BiIPd (P2_13); a learned potential, which relaxed it where DFT didn't; MLIP-relaxed volume: 26.33 Å³ per atom; ΔE_f (MLIP-only relaxation): -0.195 eV atom⁻¹; energy above hull after MLIP-only relaxation: 150 meV per atom
HfSSe (P2_1/m), 2D sheet, N = 3 layers; PBE+D3(BJ); cleavage energy: 0.42 J m⁻²
K2MgPb6 (P-3m1); PBEsol with the coupling to phonons; linear specific heat coefficient: 15.84 mJ/(mol K²)
Rb3LuP2 (Ibam); r²SCAN+rVV10; Fröhlich polaron coupling constant α_e of conduction-band electrons: 1.83; large electron polaron binding energy: 38.1 meV; dimensionless Fröhlich parameter α (holes): 2.89; Fröhlich polaron binding energy for holes: 61.3 meV; mode-averaged longitudinal polar-optical phonon energy: 20 meV; static dielectric constant ε_0 in the Fröhlich polaron model: 10.2
BrCl4Cs5 (Cmm2); PBE; D_calc: 1.86 g/cc; energy above the convex hull of competing phases: 60 meV per atom; energy of cohesion: 2.98 eV atom⁻¹
BaCuO6Se2 (C2/c); r²SCAN (remark: the magnetic order is undecided); largest atomic magnetic moment: 0.66 μ_B; μ_0M: 0.00 T; ferromagnetic stabilization energy relative to the lowest competing magnetic order: 0.0 meV per magnetic atom
As2NbS2 (R3m); r²SCAN+D3; calculated energy gap: 0.00 eV
AgAl8Cd (P3m1); r²SCAN with the coupling to phonons; r2SCAN Sommerfeld coefficient: 10.93 mJ/(mol K²)
NaCl-type barium telluride, (001) plane strained biaxially by -1%; PBEsol; harmonic average of the effective mass of holes over crystal directions: 0.347 m₀; Voigt–Reuss–Hill shear modulus: 18.61 GPa; VRH Young's modulus: 47.39 GPa; strain energy E_s: 2.745 meV per atom; ⟨σ_∥⟩ (tension positive): -0.925 GPa
H2O5Rb2Te (P-1); HSE06; calculated energy gap: 4.48 eV
indium(I) bromide (InBr) (Cmcm); HSE06; calculated minimum vertical gap between the valence and conduction bands: 1.58 eV [observed: smallest direct gap 2.33 eV (2 K, polarised reflection)]
coloradoite (mercury telluride), pressurized to 8 GPa; PET-OMAD-S+D3(BJ) (machine-learned potential); V/N: 29.5 Å³ per atom [observed: HgTe (F-43m) at ambient pressure: volume 34.01 Å³/atom (diffraction)]
GePdZr(0 0 1) surface (Pnma); r²SCAN+rVV10; workfunction: 4.31 eV
CaIn2P2 (P-3m1); r²SCAN; DOS effective mass of electrons m_de: 0.85 m₀; minimum directional electron effective mass: 0.31 m₀; effective electron mass m_n* in the direction of largest mass: 0.36 m₀; interband spacing to the next-higher band at the electron band edge: 1.27 eV; m*_DOS,h: 0.69 m₀; hole effective mass in the lightest direction: 0.10 m₀
B6LiTi2 (P6/mmm); PBE; shear modulus of elasticity: 199 GPa; Young's modulus E: 452 GPa
YScPdCu (P4/nmm); PBEsol; calculated energy gap: 0.00 eV
BaIn4La (P6_3/mmc), spin polarisation off; r²SCAN; shear modulus of elasticity: 26 GPa; Young's modulus E: 64 GPa
Cu2GaZn (P-3m1); PBEsol; mean linear thermal expansion coefficient at 300 K (full QHA, PBEsol): 17.9 ppm/K; fraction of the positive expansion contribution compensated by NTE modes (mode Grüneisen parameter γ_i < 0) at 300 K, calculated with PBEsol: 4 %
Br3IInK (Cc); evGW0 from r²SCAN; E_g^dir (evGW₀): 5.49 eV
Ga3AlAs4 (I-42m); GFN1-xTB (tight binding); V/N: 23.4 Å³ per atom
Br2OSn2 (C2/m); r²SCAN+rVV10; V/N: 29.4 Å³ per atom
As2Sn2Sr (R-3m); r²SCAN; hyperbolic window width ΔE: 0.00 eV; C* (CIE L*C*h): 8; lightness L*: 73; redness (a*): 2; b* component in CIE L*a*b* color space: -7; solar absorption efficiency of a flat surface: 54 %
Rb2In4O7 (P-31m); r²SCAN+rVV10; ΔH_f: -1.83 eV atom⁻¹
F3Hg3O2Tl (C2/c); r²SCAN+rVV10; D_calc: 10.04 g/cc; energy of cohesion: 2.60 eV atom⁻¹
AlC2Mo (P-6m2); r²SCAN (remark: doubtful); dimensionless electron–phonon coupling λ_el-ph: 0.409
AuGaPo2 (I-42d); r²SCAN+rVV10; D_calc: 8.65 g/cc; energy above the convex hull of competing phases: 111 meV per atom; energy of cohesion: 2.96 eV atom⁻¹; N(E_F): 0.02 per eV per atom
FeSi-type osmium monosilicide (P2_13); PBE; lowest Γ-point phonon frequency excluding acoustic modes (imaginary reported as negative): 123.2 cm^-1
AsLuTe (P4/nmm); r²SCAN+rVV10; D_calc: 8.79 g/cc; energy above the convex hull of competing phases: 32 meV per atom; energy of cohesion: 4.58 eV atom⁻¹; N(E_F): 0.33 per eV per atom
GeSi2 (I4_1/amd); vdW-DF; V/N: 22.6 Å³ per atom
Br4TlY (P2/c); r²SCAN+rVV10; net magnetization: 0.00 μ_B/atom
NaSbS2 (C2); r²SCAN+rVV10; ΔH_f: -0.81 eV atom⁻¹
Sr in a 400 nm thick Ga19In17N36 layer doped to 1 × 10¹⁷ cm⁻³; VASP (PBE+U); level position in the gap, E_t − E_VBM: 0.7518 eV; decimal logarithm of the non-radiative Shockley–Read–Hall lifetime: -9.17 s; Voc: 1.19 V; log10 of the dark current density: -15.1 A/cm²